{"formula": "PtAc2O2", "sg": "I4/mmm, No. 139", "xc": "HSE", "E_form [eV atom⁻¹]": -2.59}
{"formula": "InTlPo2", "sg": "I4/mcm, No. 140", "xc": "r2SCAN+rVV10", "E_form [eV atom⁻¹]": -0.33}
{"formula": "MoTeSe", "sg": "P-3m1, No. 164", "xc": "r2SCAN+rVV10", "E_form [eV atom⁻¹]": -0.50}
{"formula": "Ru3FeNb4Sb4", "sg": "P-43m, No. 215", "xc": "GGA-PBEsol", "E_form [eV atom⁻¹]": -0.40}
{"formula": "PbRh3BaP2", "sg": "R-3m, No. 166", "xc": "r²SCAN", "E_form [eV atom⁻¹]": -0.49}
{"formula": "NaLuS2", "sg": "R-3m", "xc": "r²SCAN", "E_form [eV atom⁻¹]": -2.11}
{"formula": "zinc germanium arsenide", "sg": "P-4m2, No. 115", "xc": "rev-vdW-DF2", "E_form [eV atom⁻¹]": -0.13, "measured": "ZnGeAs2 (I-42d): formation enthalpy = -73.2 kJ/mol"}
{"formula": "Re2Ga3Ge3", "sg": "Cmmm", "xc": "r²SCAN", "E_form [eV atom⁻¹]": 0.00}
{"formula": "wulfenite (lead(II) molybdate)", "sg": "I4_1/a, No. 88", "xc": "r²SCAN", "E_form [eV atom⁻¹]": -1.97, "measured": "formation enthalpy = -1053 kJ/mol, or -1.819 eV/atom (298 K, Kubaschewski's thermochemical tables)"}
{"formula": "NbRe2Sb", "sg": "Fm-3m", "xc": "r2SCAN+rVV10", "E_form [eV atom⁻¹]": 0.16}
{"formula": "BaSb2N4", "sg": "P2_1, No. 4", "xc": "r2SCAN+rVV10", "E_form [eV atom⁻¹]": -0.04}
{"formula": "TaNaAs2", "sg": "R-3m, No. 166", "xc": "GGA-PBEsol", "remark": "doubtful: it relaxed to a cell whose proportions differ from the given one's by over 8%", "E_form [eV atom⁻¹]": -0.39}
{"formula": "lead sulphide", "sg": "P6_3mc, No. 186", "xc": "GGA-PBE", "E_form [eV atom⁻¹]": -0.50, "measured": "PbS (Fm-3m): formation enthalpy = -100.4 kJ/mol (298 K)"}
{"formula": "Pt5Hf2Sc2U", "sg": "Cmcm, No. 63", "xc": "r²SCAN", "E_form [eV atom⁻¹]": -1.17}
{"formula": "potassium silicofluoride", "sg": "P-3m1, No. 164", "xc": "r²SCAN", "E_form [eV atom⁻¹]": -3.42, "measured": "K2SiF6 (Fm-3m): formation enthalpy = -2956 kJ/mol (298.15 K, National Bureau of Standards evaluated thermochemical data)"}
{"formula": "Si2H3ClF4", "sg": "R3m", "xc": "r2SCAN+D4", "E_form [eV atom⁻¹]": -1.86}